Calculated properties

| Crystal | Symmetry | System | Functional | Remark | Result | experiment |
|---|---|---|---|---|---|---|
| barium bismuth iodide Ba2BiI | R-3m, rhombohedral | - | SCAN+rVV10 | - | theoretical band gap 1.0 eV | - |
| La-Pd-Au-Zn compound La2Pd4AuZn3 | P-4m2, tetragonal | - | DFT (r2SCAN) | - | interband ε2 (0.5 eV) 61; interband ε2 (0.75 eV) 63; interband ε2 (1 eV) 45; interband ε2 (1.25 eV) 26; interband ε2 (1.5 eV) 19; interband ε2 (2 eV) 11 | - |
| amorphous As9Se91 (at.%) | - | - | r2SCAN+rVV10 | a learned potential made the glass | density 4.25 g/cm³ | - |
| manganese tin iodide MnSnI4 | C2/m, monoclinic | - | r2SCAN+rVV10 | - | barrier to sliding 1.14 meV/Å²; barrier to sliding, at the harder gap if there are two 1.14 meV/Å² | - |
| alpha-GeSe | - | - | Boltzmann equation in r2SCAN+rVV10 | - | share of the lattice thermal conductivity that is tunnelling between modes at 300 K by the Boltzmann equation in r2SCAN 3.00 %; ratio of the best direction's lattice thermal conductivity to the worst's at 300 K by the Boltzmann equation in r2SCAN 6.43; lattice thermal conductivity in its worst direction at 300 K by the Boltzmann equation in r2SCAN 1.40 W/(m K); mean width of the phonons, as a share of their frequency, at 300 K by the Boltzmann equation in r2SCAN 1.00 %; mean lattice thermal conductivity at 300 K by the Boltzmann equation in r2SCAN 4.68 W/(m K) | thermal conductivity = 2.2 W/(m K) (polycrystal, 300 K) |
| Sc4Zr3O12 | P-1 | at 300 K | DFT (r2SCAN) | - | lattice thermal conductivity within one 100 nm grain (a) 2.5 W/(m K); lattice thermal conductivity within one 100 nm grain (b) 2.7 W/(m K); lattice thermal conductivity within one 100 nm grain (c) 2.6 W/(m K) | - |
| Sr6AlMo3O14 | C2 | - | DFT (r2SCAN) | - | Neel temperature 265 K; mean field temperature 604 K; Curie Weiss temperature -135 K; magnon bandwidth 348 meV; fastest magnon speed 78 km/s | - |
| calcium zirconium chloride CaZrCl6 | P-31c, trigonal | - | r2SCAN+rVV10 shifted to the HSE06 gap | - | onset of direct absorption at 1 per μm 4.92 eV; theoretical onset above band gap 0.07 eV; onset of direct absorption at 10 per μm 4.96 eV; direct absorption at 589 nm 0.00 per μm; efficiency of an ideal solar cell 0.5 μm thick by direct absorption 0.0 % | - |
| CuAu2AgIn | P3m1 | - | r2SCAN+rVV10 | - | volume 18 Å³/atom | - |
| cadmium tin zinc selenide Cd2Sn2ZnSe5 | R3m, rhombohedral | - | optB86b-vdW | doubtful: it includes the strain energy of another functional's geometry | formation energy -0.4 eV/atom | - |
| titanium oxide TiO2 | Pna2_1, orthorhombic | using the GeO2 cell parameters | DFT-PBEsol | - | lowest optical phonon at the zone centre (negative if imaginary) 59.99 cm⁻¹ | - |
| Li4PbFeO6 | C2 | - | r2SCAN+U | - | mean electron effective mass 3.40 m_e | - |
| Eu2Co2O2SeS | P3m1 | - | DFT (r2SCAN) | - | resistivity times mean free path along worst axis 188 ×10⁻¹⁶ Ω m²; spin polarisation of current 100 % | - |
| Mn-Ag-Zn compound MnAg2Zn4 | Cmmm, orthorhombic | - | DFT (r2SCAN) | - | interband ε2 (3 eV) 10; interband ε2 (5 eV) 3.8 | - |
| orthorhombic LaGaO3 | Pnma, orthorhombic | Na interstitial (Na_{i}) | r2SCAN, against HSE06's band edges | - | defect's donor level, below the conduction-band bottom 0.50 eV; defect's deepest level, from the nearer band edge 0.50 eV | - |
| lanthanum indium iridium oxide LaInIrO6 | P-31c, trigonal | - | r2SCAN shifted to the HSE06 gap | - | refractive index at long wavelengths 2.47; electronic permittivity 6.12; refractive index at 589 nm 3.32; birefringence at long wavelengths 0.206; birefringence at 589 nm 0.740; onset of direct absorption at 1 per μm 2.04 eV | - |
| Sc | Fm-3m, cubic | - | r2SCAN+rVV10 | - | formation energy 0.1 eV/atom | - |
| cesium chromium chloride Cs2CrCl6 | P6_3mc, hexagonal | - | r2SCAN+U+rVV10 | - | other spins edge below the valence band top 0.00 eV; other spins edge above the conduction band bottom 1.94 eV | - |
| Li-Sn compound Li7Sn3 | P2_1/m, monoclinic | - | DFT (r2SCAN) | - | reflectance (450 nm) 45 %; reflectance (550 nm) 44 %; reflectance (633 nm) 43 %; reflectance (650 nm) 43 % | - |
| nickel vanadium selenide Ni2VSe4 | C2/m, monoclinic | - | DFT (r2SCAN) | - | mean Bader charge (Ni) 0.58 e; mean Bader charge (V) 1.37 e; mean Bader charge (Se) -0.63 e | - |
| CdPd7BrF15 | R3 | - | r2SCAN0 | - | theoretical band gap 3.8 eV | - |
| yttrium indium fluoride YInF6 | Fm-3m, cubic | F self-interstitial (F_{i}), Δμ at the growth limit of lowest defect ΔH_f | r2SCAN with HSE06 band edges | - | formation energy with Fermi level at valence band top (charge 0) 1.59 eV; formation energy with Fermi level at valence band top (charge -1) 4.32 eV | - |
| wurtzite-stannite Cu2CdGeS4 | Pmn21 | - | r2SCAN + SOC | - | valence spin splitting 1 meV; conduction spin splitting 0.00 meV | - |
| zirconium oxide Zr6O11 | Pmm2, orthorhombic | - | r2SCAN + SOC | The undoped crystal's own electrons and holes change the coefficient by 10 μV/K or more up to 10¹⁸ per cm³ at 600 K and up to 10¹⁹ at 900 K, and the second set's often at heavier doping and lower temperature too. Those values hang on the gap, and on giving electrons and holes the same relaxation time. r2SCAN usually makes a gap too narrow. HSE06 gives these bands a gap of 1.15 eV | undoped Seebeck coefficient with scattering by density of states (600 K) 167 μV/K; undoped Seebeck coefficient with scattering by density of states (900 K) 77 μV/K | - |
| BaYCuTeS2 | Cmcm | - | r2SCAN+rVV10 shifted to the HSE06 gap | - | theoretical onset above band gap 1.03 eV; onset of direct absorption at 10 per μm 3.41 eV; direct absorption at 589 nm 0.61 per μm; efficiency of an ideal solar cell 0.5 μm thick by direct absorption 12.5 % | - |
| dysprosium gallium oxide Dy3GaO6 | Cmc2_1, orthorhombic | at a temperature of 300 K | DFT (r2SCAN) | - | lattice thermal conductivity (a) 5.6 W/(m K); lattice thermal conductivity (b) 4.9 W/(m K); lattice thermal conductivity (c) 7.3 W/(m K) | - |
| lutetium zirconium oxide Lu2ZrO5 | Cmcm, orthorhombic | Lu self-interstitial (Lu_{i}) | r2SCAN with HSE06 band edges | - | transition level above valence band (+3/+1) 4.49 eV; transition level below conduction band (+3/+1) 1.31 eV; transition level above valence band (+1/0) 5.20 eV; transition level below conduction band (+1/0) 0.60 eV | - |
| Ti2W | P-3m1 | - | DFT (r2SCAN) | - | theoretical band gap 0.0 eV | - |
| LaInGeS4 | P2_1, monoclinic | - | r2SCAN and r2SCAN+rVV10 | signs depend on the cell's orientation | ions' part of the Pockels coefficient (r32) -2.47 pm/V; ions' part of the Pockels coefficient (r22) 1.95 pm/V; ions' part of the Pockels coefficient (r12) -0.98 pm/V; ions' part of the Pockels coefficient (r61) 2.06 pm/V; ions' part of the Pockels coefficient (r52) 0.32 pm/V; ions' part of the Pockels coefficient (r43) 1.43 pm/V | - |
| Sr3SbP | P2_1/c, monoclinic | - | r2SCAN+rVV10 shifted to the HSE06 gap | - | theoretical onset above band gap 0.26 eV; onset of direct absorption at 10 per μm 1.97 eV; direct absorption at 589 nm 18 per μm; efficiency of an ideal solar cell 0.5 μm thick by direct absorption 26.9 % | - |
| cesium cadmium plutonium bromide Cs3Cd2PuBr9 | P-3m1, trigonal | - | r2SCAN+U | - | field gradient Vzz (Cd) 0.44 ×10²¹ V/m²; field gradient's asymmetry (Cd) 0.26 | - |
| theta-Al2O3 | - | N–vacancy defect pair (NO–VAl) | PBE0 | N_O–v_Al can rearrange into a lower defect | transition level above valence band (+1/0) 2.84 eV; transition level above valence band (0/-2) 3.06 eV | - |